Computed values

crystal; space group; case; method; result; lab value
Rb2InBiH; P21/m, No. 11; -; HSE06; calculated energy band gap 0.0 eV; -
Ac3Ru4Ge13; Pm-3n, No. 223; (110) slab; r²SCAN; surface energy per unit area 0.9 J m-2; -
Y2NiRh4P3; P-4m2, No. 115; -; r²SCAN; magnetic moment per atom 0.1 μB per atom; -
BaYbCdSb2; Cmc21, No. 36; -; r2SCAN+rVV10; "absorptive part of the interband relative permittivity at 0.5 eV 6.8; absorptive part of the interband relative permittivity at 0.75 eV 5.0; absorptive part of the interband relative permittivity at 1 eV 4.3; absorptive part of the interband relative permittivity at 1.25 eV 4.1; absorptive part of the interband relative permittivity at 1.5 eV 3.6; absorptive part of the interband relative permittivity at 2 eV 5.6"; -
KSrSnCl5; C2/c, No. 15; 119Sn Mössbauer parameters; r2SCAN+rVV10; "δIS (Sn, rel. to CaSnO3 or SnO2) 3.91 mm/s; Sn quadrupole splitting 0.83 mm/s; zz component of the Sn electric-field-gradient tensor in its principal axis system -9.86 ×10²¹ V/m²; electric field gradient asymmetry η at the tin nucleus 0.36"; -
Ti2CuB2; Cmmm, No. 65; -; r²SCAN; "number of electrons in occupied 3d states per Ti atom 2.9; EF-referenced center of mass of the occupied Ti 3d partial DOS -2.12 eV; number of electrons in occupied 3d states per Cu atom 9.6; EF-referenced center of mass of the occupied Cu 3d partial DOS -3.46 eV; number of electrons in occupied 2p states per B atom 2.7; EF-referenced center of mass of the occupied B 2p partial DOS -4.03 eV"; -
GaSiAsSe; P3m1; -; r2SCAN+rVV10; ΔHf -0.4 eV atom⁻¹; -
TiAl3-type TaPd3; -; -; LDA; "a-axis length 3.844 angstrom; unit cell dimension c 7.894 angstrom"; a = 3.88, c = 7.978 Å (diffraction)